With DFT (PBEsol), we obtain for SrRh2Ge2 (space group I4/mmm) a bulk modulus of 98 GPa.
Calculations on LiInSe2 (space group R-3m) with DFT (PBE) yield a calculated bandgap energy of 0.81 eV. Experimentally, LiInSe2 (Pna21) has a band gap of 2.8 eV (295 K, optical absorption).
Calculations on CsCr2NSe2 (space group Pmm2, no. 25) with DFT (PBE) yield a theoretical density of 5.40 g/cm3, an energy relative to the most stable decomposition products of 50 meV per atom and a cohesive energy of 3.89 eV per atom.
Calculations on Ga3AlAs4 (space group P-4m2, no. 115) with DFT (PBEsol) (remark: without LO-TO splitting) yield a highest Γ-point phonon frequency of 376 1/cm.